Calculated properties

With r²SCAN+rVV10, we obtain for Bi$_{3}$Y$_{5}$S (space group P6$_{3}$/mcm, No. 193) a volume scaling exponent of the magnetic moment of 1.37 and a bulk modulus (K) of 71.5 GPa.
Calculations on the neutral point defect V$_\text{Te}$ in InZn$_{2}$AgTe$_{4}$ (space group I$\bar{4}$, No. 82) (at the Te-rich extreme) with r²SCAN+rVV10 yield a formation energy E$_{f}$ of 2.5 eV.
With r²SCAN+rVV10, we obtain for delta-CaTeO$_{3}$ a B/G ratio of 1.84, a speed of sound (longitudinal) of 3.51 km s⁻¹, a transverse sound velocity of 1.97 km s⁻¹, an average sound velocity of 2.19 km s⁻¹, a Debye temperature θ$_{D}$ of 255 K and a κ$_{min}$ of 0.63 W/(m·K).
Calculations on C$_{2}$H$_{9}$ClFeN$_{3}$O$_{3}$S (space group P$\bar{1}$, No. 2) with r²SCAN+rVV10 yield an energy above hull (E$_{hull}$) of 317 meV per atom, an E$_{coh}$ of 3.88 eV atom⁻¹ and a crystallographic density D$_{x}$ of 1.94 g/cm³.
Calculations on PaNaCl$_{14}$ (space group P1, No. 1) with r²SCAN+rVV10 yield an energy above hull (E$_{hull}$) of 37 meV per atom, an E$_{coh}$ of 2.81 eV atom⁻¹, a crystallographic density D$_{x}$ of 2.68 g/cm³ and an E$_{form}$ (SOC) of -1.166 eV atom⁻¹.
With HSE06, we obtain for LiCoTiSe3 (space group P21/m) a computed lowest direct bandgap of 0.85 eV.
With r²SCAN, we obtain for Ti4MnAl3 (space group P4/mmm) a principal EFG component V$_{zz}$ at the Mn site of 4.65 ×10²¹ V/m², a Mn quadrupolar asymmetry parameter η$_{Q}$ of 0.00, an abs(C$_{Q}$) for Mn of 37.1 MHz and a highest pure quadrupole resonance frequency of manganese of 11.1 MHz.
With r²SCANh, we obtain for La2Be2O5 (space group C2/c) a computed band gap E$_{g}$ of 5.4 eV.
Calculations on a NbW gate on amorphous ZrO$_{2}$ with r²SCAN with HSE06 band edges (remark: a learned potential made the glass; doubtful) yield a p-SBH of 3.88 eV.
Calculations on BaMg4In (space group Cmcm) with r²SCAN yield a N(E$_{F}$) of 0.53 per eV per atom.
Calculations on CaMnTiP$_{3}$O$_{12}$ (space group Cc, No. 9) with r²SCAN+U yield an abs(C$_{Q}$) for Mn of 52.4 MHz, a highest pure quadrupole resonance frequency of manganese of 13.9 MHz, a principal EFG component V$_{zz}$ at the Ti site of -0.72 ×10²¹ V/m², a Ti quadrupolar asymmetry parameter η$_{Q}$ of 0.42, an abs(C$_{Q}$) for Ti of 4.30 MHz and a highest pure quadrupole resonance frequency of titanium of 0.905 MHz.
Calculations on free holes in chalcopyrite InAgSe$_{2}$ (space group I$\bar{4}$2d, No. 122) with r²SCAN+SOC (remark: The undoped crystal's own electrons and holes change the coefficient by 10 μV/K or more up to 10¹⁸ per cm³ at 600 K and up to 10¹⁹ at 900 K, and the second set's often at heavier doping and lower temperature too. Those values, of which some even have their sign reversed, hang on the gap, and on giving electrons and holes the same relaxation time. r2SCAN usually makes a gap too narrow. HSE06 gives these bands a gap of 0.90 eV) yield a peak τ-scaled power factor σS²/τ at 300 K under the constraint abs(S) ≥ 100 μV K⁻¹ of 6.5 ×10¹⁰ W/(m K² s).
Calculations on half-Heusler PtTiGe (space group F$\bar{4}$3m, No. 216) (ε_[110] = +0.75%, uniaxial) with r²SCAN yield a mean atomic volume of 18 Å3/atom.
Calculations on ordered InAs$_{0.5}$Sb$_{0.5}$ (space group Pmm2, No. 25) with PET-OMAD-S (machine-learned potential) yield a mean atomic volume of 31 Å3/atom.
Calculations on Sr$_{2}$Ba$_{7}$ (space group P$\bar{6}$2m, No. 189) with r²SCAN yield a mean atomic volume of 64 Å3/atom.
With r²SCAN+U, we obtain for inverse trirutile WV$_{2}$O$_{6}$ (remark: One compound that might be among its lowest competing phases, W25O73 (from the Materials Project, space group P2/c, with 196 atoms in its primitive cell), went uncalculated, so the energy above the hull may be too low) an energy above hull (E$_{hull}$) of 0.0 meV per atom.
Calculations on Ag3Cu3P2S8 (space group P1) with r²SCAN+SOC yield an intrinsic thermopower at 900 K of -506 uV/K.
With DD-r²SCANH with spin-orbit coupling, we obtain for GaSb$_{3}$O$_{6}$ (space group Cc, No. 9) an energy by which the lowest direct gap exceeds the band gap with the DD-r2SCANH functional of 0.04 eV.
Calculations on Ba$_{4}$SbAsO (space group I4mm, No. 107) with r²SCAN+rVV10 and r²SCAN yield a wavenumber of the most intense infrared band of 239 1/cm, an IR intensity of the most intense mode of 1320 km/mol, a sum of infrared (IR) band intensities of 3226 km/mol and a largest ω$_{LO}$ among the polar modes of 288 1/cm.
Calculations on the tetragonal CuGaTe$_{2}$(110)/hexagonal SrAs(10$\bar{1}$0) heterojunction with r²SCAN+rVV10 with HSE06 band edges yield a valence band offset of the film with respect to the substrate of 0.154 eV and a conduction band offset of the film with respect to the substrate of 0.782 eV.
Calculations on CoCs$_{2}$Br$_{4}$Cl$_{2}$ (space group Immm, No. 71) with r²SCAN+U+rVV10 yield a bare plasma frequency ω$_{pl}$ of 1.67 eV, an rms Fermi velocity ⟨v_F²⟩^(1/2) of 3.30 ×10⁵ m/s, a figure of merit ρ$_{0λ}$ of 63.8 ×10⁻¹⁶ Ω m², a ħω_p,min of 0.44 eV, a Drude plasma energy (maximum over directions) of 2.05 eV and a resistivity–mean free path product along the best axis of 43.0 ×10⁻¹⁶ Ω m².
With r²SCAN, we obtain for MnPd5 (space group P-62m) a saturation magnetization of 0.73 T and an electron spin polarisation at ε$_{F}$ of -50 %.
Calculations on Lu2CCl2 (space group R-3m) (at 2 GPa) with HSE06+D3 yield a CBM effective mass of 0.51 m0.
With r²SCAN, we obtain for MnTaB$_{4}$ (space group P6/mmm, No. 191) a magnetic moment at the Ta site of -0.04 Bohr magnetons and a magnetic moment at the Mn site of 2.92 Bohr magnetons.